Crystal & Space group & Case & Functional & Remark & Result & experiment \\
\hline
La3IrZn & Fmmm & - & DFT (r2SCAN) & - & colour CIELAB (L*) 81; colour CIELAB (a*) 1; colour CIELAB (b*) 7; colour CIELAB (C*) 7 & - \\
SrAl2SiO3N2 & P212121 & - & hybrid DFT (HSE06) & - & electronic permittivity 3.20; refractive index 1.79; birefringence 0.029; reflectance below the gap 0.080; electronic polarisability 11.4 Å³ per formula unit & - \\
Mn12O7F17 & P1 & - & r²SCAN+U & - & net magnetic moment 0.00 μB per atom & - \\
BaPdF4 & I4/mcm & - & hybrid DFT (HSE06) & - & calculated least direct gap 3.79 eV; calculated band gap with spin-orbit coupling 3.73 eV & - \\
BaY2MgO5 & Immm & - & DFT (r2SCAN) & - & elastic constant (C11) 270 GPa; elastic constant (C12) 45.8 GPa; elastic constant (C13) 106 GPa; elastic constant (C22) 289 GPa; elastic constant (C23) 63.4 GPa; elastic constant (C33) 247 GPa & - \\
C6H8N10S2Zn & P-1 & - & r²SCAN+rVV10 & - & mean Bader basin volume (Zn) 11.6 Å³; mean Bader basin volume (C) 10.1 Å³; mean Bader basin volume (N) 14.9 Å³; mean Bader basin volume (H) 4.7 Å³; mean Bader basin volume (S) 23.7 Å³ & - \\
SrNa2SiTe4 & I-42m & - & hybrid DFT (HSE06) & - & calculated smallest direct gap 1.853 eV; hole mass (harmonic mean over directions) 0.681 m_e & - \\
CaAu3Ge & P4/nmm & - & DFT (r2SCAN) & - & unscreened plasma energy of free electrons 4.95 eV; least unscreened plasma energy over polarisations 4.83 eV; lowest plasmon 11.08 eV; plasmonic quality −ε1/ε2 at 633 nm 0.77; sunlight absorbed by an opaque piece 35 %; daylight through a 10 nm film 33 % & - \\
Bi2PdO4 & I4cm & - & DFT (r2SCAN) & - & states at Fermi level with spin-orbit coupling 0.15 per eV per atom & - \\
interface between ScAl3 and ZnS(110) & - & - & r²SCAN with HSE06 band edges & this method failed its lab check & electron barrier 1.08 eV; hole barrier 2.28 eV & - \\
LiReO2F4 in bilayer form & - & - & r²SCAN+rVV10 & - & work of separation 0.297 J/m²; shear stiffness 38.2 GPa/nm; gap between the layers' outermost nuclei 1.799 Å & - \\
MgAg(100) on top of TiAl3(112) & - & - & r²SCAN+rVV10 & - & work of separation 2.33 J/m²; shortest distance across 2.58 Å; contact potential -0.02 eV & - \\
V2NiRu7Si6 & Fmm2 & -0.75% equibiaxial strain in (001) & DFT-PBEsol & - & density of states within about 0.4 eV of the Fermi level 0.564 states/eV per atom; energy relative to the unstrained cell 2.052 meV/atom; mean in-plane stress, positive in tension -3.442 GPa & - \\
Cs8HfMo6O24 & C2/m & - & DFT (r2SCAN) & - & electron density of states mass 9.5 m_e; effective density of conduction states at 300 K 7.4e+20 per cm³; distance to the next conduction band 0.00 eV; hole density of states mass 13 m_e; effective density of valence states at 300 K 1.1e+21 per cm³; distance to the next valence band 0.07 eV & - \\
FeCo2Pt & I-4m2 & - & DFT (r2SCAN) & - & states at the Fermi level per eV per atom of its element (Fe 3d) 0.40; states at the Fermi level per eV per atom of its element (Co 3d) 0.86; states at the Fermi level per eV per atom of its element (Pt 5d) 0.27 & - \\
Li2UTi2Se6 & C2/m & - & DFT (r2SCAN) & - & net magnetic moment 0.36 μB per atom & - \\
Sc3Se3S & P-1 & - & r²SCAN+rVV10 & - & volume 21.9 Å³ per atom & - \\
Ba2SrCaS4 & P2/m & temp. 300 K & r²SCAN+rVV10 & - & lattice thermal conductivity within one 100 nm grain (a) 2.5 W/(m K); lattice thermal conductivity within one 100 nm grain (b) 3.0 W/(m K); lattice thermal conductivity within one 100 nm grain (c) 2.2 W/(m K) & - \\
PbGaPuO5 & C2/c & - & r²SCAN+U & - & magnetisation 0.29 T & - \\
TiPdGe & P-62m & - & DFT (r2SCAN) & - & density of states within about 0.2 eV of the Fermi level 0.471 states/eV per atom & - \\
Im-3m Ta(110) on F-43m GaN(110) & - & - & r²SCAN+rVV10 & this method failed a lab check: work of separation & work of separation 3.93 J/m² & - \\
Cs3RbLi2P2 & Pm & +1.5% [100] uniaxial strain & PET-OMAD-S (machine-learned potential) & - & energy relative to the unstrained cell 0.340 meV/atom; uniaxial stress, positive in tension 0.210 GPa & - \\
Fm-3m Pt(111) on P-62m Pd2Si(11-21) & - & - & r²SCAN+rVV10 & - & work of separation 3.89 J/m²; shortest distance across 2.34 Å; contact potential 0.771 eV & - \\
Mg2Cd4S4TeSe & Cm & - & DFT-PBEsol & - & volume 26.1 Å³ per atom & - \\
MgVO3 & Cmcm & temp. 600 K & r²SCAN+U & - & lattice thermal conductivity 5.6 W/(m K); isotopically pure lattice thermal conductivity 5.6 W/(m K); lattice thermal conductivity in 100 nm grains 4.3 W/(m K); lattice thermal diffusivity 2.1 mm²/s; isochoric heat capacity 2.70 MJ/(m³ K); heat capacity weighted anharmonic linewidth percent of frequency 4.1 & - \\
MgNbRuIr & F-43m & - & DFT (r2SCAN) & - & volume 15.2 Å³ per atom & - \\
Ca2Au2AsP & P-6m2 & - & DFT (r2SCAN) & - & field gradient Vzz (Ca) 0.07 ×10²¹ V/m²; field gradient's asymmetry (Ca) 0.00; quadrupole coupling size (Ca) 0.066 MHz; highest NQR line (Ca) 0.014 MHz; field gradient Vzz (As) -12.9 ×10²¹ V/m²; field gradient's asymmetry (As) 0.00 & - \\
(100)-oriented OsPS surface & P21/c & - & DFT (r2SCAN) & - & work function 4.98 eV & - \\
Na3Bi2NpTe6 & C2/m & - & r²SCAN+rVV10 & - & calculated band gap 1.52 eV & - \\
Na4AuPu3S8 & C2/m & - & DFT (r2SCAN) & - & mean Bader basin volume (Na) 9.6 Å³; mean Bader basin volume (Au) 21.6 Å³; mean Bader basin volume (Pu) 19.9 Å³; mean Bader basin volume (S) 31.4 Å³ & - \\
Ag6Ga2Sn & C2/c & - & DFT (r2SCAN) & - & states at the Fermi level per eV per atom of its element (Ag 4d) 0.050; states at the Fermi level per eV per atom of its element (Ga 4s) 0.10; states at the Fermi level per eV per atom of its element (Ga 4p) 0.43; states at the Fermi level per eV per atom of its element (Sn 5s) 0.080; states at the Fermi level per eV per atom of its element (Sn 5p) 0.38 & - \\
β-manganese(II) sulfide & F-43m & - & PBE+D3 & D3 may have made this false & volume 19.4 Å³ per atom & volume = 21.95 Å³/atom (diffraction) \\